CrNi9Si2 (No. 123); DFT (r2SCAN); volume: 10.6 Å³/atom
Rb3TeO3F3 (No. 146); MS0; volume: 19.4 Å³/atom
CaPtGe (Imm2); DFT (r2SCAN); volume: 19.8 Å³/atom [observed: CaPtGe (Pnma): volume = 19.59 Å³/atom (diffraction)]
Ac4BiTe3 (No. 139); r2SCAN+rVV10; volume: 37.9 Å³/atom
Ba7Ru4O15Br2 (No. 166); DFT (r2SCAN); volume: 18.5 Å³/atom [observed: volume = 18.31 Å³/atom (diffraction)]
TlYIn2O6 (No. 146); DFT (r2SCAN); volume: 13.5 Å³/atom
Nb6NiBi2 (No. 189); PET-OMat-S (machine-learned potential); volume: 19.7 Å³/atom
AgNi2Sn (No. 123); DFT (r2SCAN); volume: 14.4 Å³/atom
LaGaGeO5 (C2/c); DFT (r2SCAN); volume: 12.5 Å³/atom
K3Fe2Co10As36 (No. 1); DFT (r2SCAN); volume: 16.8 Å³/atom
MnSnF6 (No. 148); hybrid DFT (HSE06); volume: 16.2 Å³/atom [observed: volume = 14.93 Å³/atom (diffraction)]
Hf21HgGe2C14Sb12 (No. 148); DFT (r2SCAN); volume: 21.6 Å³/atom
GdIn2O4 (No. 157); DFT (r2SCAN); volume: 14.9 Å³/atom
NiSn4 (I4/mmm), +2.4% biaxial strain in the (001) plane; optB88-vdW; volume: 25.5 Å³/atom
HgRh2Se4 (Fd-3m); r2SCAN+rVV10; volume: 21.7 Å³/atom
W6Os7 (No. 166); PET-OMat-S (machine-learned potential); volume: 15.7 Å³/atom